According to r2SCAN with HSE06 band edges, Mg5Ga2/Ge (110) (remark: this method failed its lab check) has a Φ_Bn of 0.63 eV.
At the r2SCAN with HSE06 band edges level, an interstitial copper atom (Cu_{i}) in orthorhombic Ca4CN4 (Pnma, No. 62) (remark: further charges may be stable) shows a (3−/1−) charge transition level above the VBM of 2.55 eV and a (3−/1−) charge transition level below the CBM of 0.24 eV.
At the r²SCAN level, hexagonal CrBeDy3S7 (P6_3, No. 173) shows a mean Cr spin moment together with the spin it induces in its surroundings of 2.86 μB.
At the r²SCAN level, V2NiPd6 (Fmmm) shows a zz component of the V electric-field-gradient tensor in its principal axis system of 1.14 ×10²¹ V/m², a vanadium electric field gradient (EFG) asymmetry parameter of 0.46, an absolute value of the nuclear quadrupole coupling constant of vanadium of 1.44 MHz, a highest V NQR frequency of 0.302 MHz, a zz component of the Ni electric-field-gradient tensor in its principal axis system of -3.13 ×10²¹ V/m² and a nickel electric field gradient (EFG) asymmetry parameter of 0.72.
At the r²SCAN level, hexagonal GaIrSr (P-6m2, No. 187) shows a perceptual lightness L* of 78, an a* value of -1, a CIELAB yellow-blue coordinate b* of 0.00 and a C*_ab of 1.
According to PET-OMAD-S (machine-learned potential), Ag3CuAl4 (P4/mmm) has a modulus of rigidity (Hill average) of 24.04 GPa, an isotropic Young's modulus in the Voigt–Reuss–Hill (VRH) scheme of 67.11 GPa, a single-crystal elastic constant C11 of 173.8 GPa, a single-crystal elastic constant C12 of 77.32 GPa, a single-crystal elastic constant C13 of 80.69 GPa and a single-crystal elastic constant C33 of 144.2 GPa.
According to GGA-PBEsol, rhombohedral Ga2MgGeO6 (R3, No. 146) (on the lattice of MgGa2SnO6) has an ε_s of 17.
At the r²SCAN level, FeCo3Ge (Cmcm) shows a shortest Fe–Co bond length of 2.44 angstrom and a shortest Co–Ge bond length of 2.45 angstrom.
At the r2SCAN+rVV10 level, a Nb (100)/Sr3SiO (010) junction (remark: this method failed a lab check: work of separation) shows a work of separation W_sep of 1.44 J/m2.
According to r2SCAN + SOC, holes in trigonal Ga5PdLa3O14 (P321, No. 150) (remark: The holes are so heavy that they may hop rather than move in bands, which the calculation assumes) has a Seebeck coefficient S at T = 300 K and doping concentration 1e+18 cm⁻³ of 753 μV/K, a Seebeck coefficient S at T = 300 K and doping concentration 1e+19 cm⁻³ of 555 μV/K, a Seebeck coefficient S at T = 300 K and doping concentration 1e+20 cm⁻³ of 358 μV/K and a Seebeck coefficient S at T = 300 K and doping concentration 1e+21 cm⁻³ of 174 μV/K.
According to r2SCAN+rVV10, Y2BiO5 (P1) has a density of 6.77 g/cm^3, an energy above the convex hull of competing phases of 20 meV atom⁻¹ and a cohesive energy E_c of 6.10 eV atom⁻¹.
At the r²SCAN level, Nb3V (Cmcm) shows a largest local spin moment inside an integration sphere of 1.43 μB.
According to GGA-PBEsol, tetragonal Ir6MoZr (P4/mmm, No. 123) has a lowest zone-center optical phonon frequency (negative if imaginary) of 116.6 1/cm, a ρ_ph(300 K) in the ab plane of 9.508 micro-ohm cm, a ρ_ph(300 K) along c of 9.348 micro-ohm cm, an electron-phonon coupling constant λ of 0.238 and an electron mean free path λ (300 K) of 15.62 nm.
According to r²SCAN, orthorhombic SnZnMgO4 (Imma, No. 74) has a hole effective mass along a of 1.0 m_e, a hole mass parallel to the c-axis of 5.1 m_e and a hole effective mass along b of 12 m_e.
According to r2SCAN+rVV10 with HSE06 band edges, a LiPb (11-20)/CaO (100) stack (remark: this method failed a lab check: a barrier's change between two metals on one substrate) has a Φ_Bn of 1.53 eV and a Φ_Bp of 3.78 eV.
According to GGA-PBEsol, trigonal Ga2Ti4CN (P-3m1, No. 164) has a ΔE_f of -1.1 eV atom⁻¹.
At the r2SCAN+rVV10 level, orthorhombic PtSe2 (platinum diselenide) (Pbca, No. 61) shows a calculated direct band gap of 1.14 eV and a calculated E_g^SOC of 0.94 eV. As measured, PtSe2 (1T, P-3m1) has a band gap of 0.62 eV (film, bilayer, scanning tunneling spectroscopy).
At the r2SCAN+rVV10 level, BSe (R-3m) (at 600 K) shows a median MFP of heat-carrying phonons of 68 nm, a median phonon group velocity (heat-carrying modes) of 3.1 km/s and a median τ of heat-carrying phonons of 18 ps.
According to r2SCAN+U, monoclinic CoSrLiF6 (P2_1/c, No. 14) has a mean Co spin moment together with the spin it induces in its surroundings of 4 μB.
At the r2SCAN+U level, Ba4Sn3VO12 (I4/mmm) shows a calculated energy band gap of 1.2 eV.
At the r2SCAN+rVV10 level, orthorhombic Sb3AsS6 (Pmc2_1, No. 26) shows an energy offset between the first and second valence bands of 0.00 eV.
According to HLE16, ZrTi2Pt3Si3 (P3m1) (+1% biaxial strain in the (0001) plane) has an orientationally averaged effective hole mass (harmonic average) of 0.738 m_e.
According to SevenNet-l3i5 (machine-learned potential), rhombohedral Cd2Pb2SSe3 (R3m, No. 160) has a modulus of rigidity (Hill average) of 18.20 GPa, an isotropic Young's modulus in the Voigt–Reuss–Hill (VRH) scheme of 48.76 GPa, a single-crystal elastic constant C11 of 73.01 GPa, a single-crystal elastic constant C12 of 45.47 GPa, a single-crystal elastic constant C13 of 37.01 GPa and a single-crystal elastic constant C33 of 71.74 GPa.
According to r²SCAN, hexagonal Al3Ir (P6_3/mmc, No. 194) has an α_a (300 K) of 9.2 ppm/K, a thermal expansion coefficient along the b axis at 300 K of 9.2 ppm/K and a coefficient of thermal expansion (CTE) in the c direction at 300 K of 7.2 ppm/K.
At the r²SCAN level, monoclinic DyLiO2 (P2_1/c, No. 14) shows a Fröhlich α (electrons) of 1.93, a polaronic binding energy of a conduction electron of 141 meV, an electron-polaron mass m_pol of 0.68 m_e and an average energy of the polar longitudinal-optic modes of 71 meV.
According to r²SCAN, amorphous Si-Al-Ta-O (cation ratio Si:Al:Ta = 78:17:5) (remark: a learned potential made the glass) has a calculated electronic gap counting tail states of 4.479 eV.
At the r2SCAN+rVV10 level, a Ti3AlC (111)/Cr2O3 (0001) junction shows a shortest interfacial contact distance of 2.08 angstrom and an interfacial dipole of 1.43 eV.
At the r2SCAN+U level, rhombohedral CuSiO3·H2O (R-3, No. 148) shows an average volume per atom of 10 Å^3/atom. As measured, it has a volume of 9.34 Å³/atom (diffraction).
At the r²SCAN level, hexagonal GaNb4C3 (P6_3/mmc, No. 194) shows a reflectance at 450 nm of 57 %, a reflectance at 550 nm of 59 %, a reflectance at 633 nm of 59 % and a reflectance at 650 nm of 58 %.
According to HSE03, tetragonal GaLiNa2I4 (I4/mmm, No. 139) (remark: doubtful: it includes the strain energy of another functional's geometry) has a ΔE_mix vs. I4/mmm Na3GaI4 and I4/mmm Li3GaI4 of 2.982 meV atom⁻¹.
According to r2SCAN+U, LiNi2P3O10 (P21/m) has an average Bader charge of Li of 0.92 e, an average Bader charge of Ni of 1.45 e, an average Bader charge of P of 3.88 e and an average Bader charge of O of -1.55 e.
According to r²SCAN, tetragonal Zn3La2Ba (P4/mmm, No. 123) has a (ρλ)_max (worst transport axis) of 25.7 ×10⁻¹⁶ Ω m².